Q: What does a hybrid's calculation of manganese's light (HSE06 ΔSCF on r²SCAN+U's structure, scaled to measurement) give for orthorhombic Ca$_2$Al$_2$O$_5$ (Ima2)?
A: The luminescence energy of divalent manganese is 1.943 eV.

Q: What does a hybrid's calculation of manganese's light (HSE06 ΔSCF on r²SCAN+U's structure, scaled to measurement) give for rutile MgF2 (P42/mnm)?
A: The luminescence energy of divalent manganese is 2.124 eV.